First-principles data

Crystal; Space group; System; expt.; Theory; Remark; Computed bandgap [eV]
Ru2LaSb2; I4/mmm, no. 139; -; -; DFT-r2SCAN; -; 0.00
ordered MgS0.4Se0.6; Imm2, no. 44; -; -; DFT-r2SCAN; -; 3.41
PuCe4S10; I4/m, no. 87; -; -; DFT-r2SCAN; -; 0.72
zincblende MgSe; -; (001)-plane biaxial strain: +0.8%; unstrained MgSe (zinc blende, F-43m): band gap 4.05 eV (300 K); DFT-HSE06; -; 3.59
AgRbSb2S4; C2, no. 5; keeping the RbKSb2S4 lattice; -; SG4; doubtful: a control may not isolate what it is meant to, or may not be quite as described; 1.42
Ta3NbMn8; P3m1; -; -; DFT-r2SCAN; -; 0.00
AlZnPS; R3m, no. 160; (10-10)-plane biaxial strain: +2%; -; DFT-HSE06; -; 2.82
Bi2RaF12; P1, no. 1; -; -; DFT-HSE06; -; 4.68
Sr2RaS3; P-3m1, no. 164; -; -; DFT-PBEsol; -; 2.16
Y3LaBa3O9; R3, no. 146; -; -; HISS+SOC; -; 5.70
VCdAg2Te4; I-42m, no. 121; -; -; DFT-HSE06; -; 0.00
BaAg2GeS4; I222; -; BaAg2GeS4 (tetragonal, I-42m): band gap 2.12 eV; DD-r²SCANH with spin-orbit coupling; -; 2.05
BaSe3; Cmcm, no. 63; -; BaSe3 (P-421m): band gap 1.6 eV (powder, optical absorption edge); rev-vdW-DF2; -; 0.00
IrMnCeO6; P-31c, no. 163; -; -; DFT-HSE06; -; 0.37
ordered In0.25Al0.75P; Pmm2, no. 25; -; -; DFT-HSE06; -; 2.18
TiZrGe; P4/nmm, no. 129; -; -; DFT-PBEsol; -; 0.00
ordered Si0.2Ge0.8; R-3m, no. 166; external pressure of 4.5 GPa; Si0.2Ge0.8 (diamond, random alloy, Fd-3m) at ambient pressure: band gap 0.85 eV (300 K); evGW0@r²SCAN; -; 0.71
Ni2Pd2Ti3P4; Pm, no. 6; -; -; SCAN+rVV10; -; 0.00
CeTlBr6; R-3, no. 148; -; -; DFT-HSE06; -; 0.64
HfTiInAl; P4mm; -; -; DFT-HSE06; -; 0.00
Ga4GeSb2Te; I-4, no. 82; -; -; G0W0 with spin-orbit coupling; -; 0.80
Sc2FeCuO5; P-6m2, no. 187; -; -; r²SCAN+U; -; 1.48
CaAg2F8; P4/mcc; -; -; DFT-r2SCAN; -; 1.80
TmAl3(BO3)4; R32; -; -; DFT-HSE06; 4f levels left out; 7.64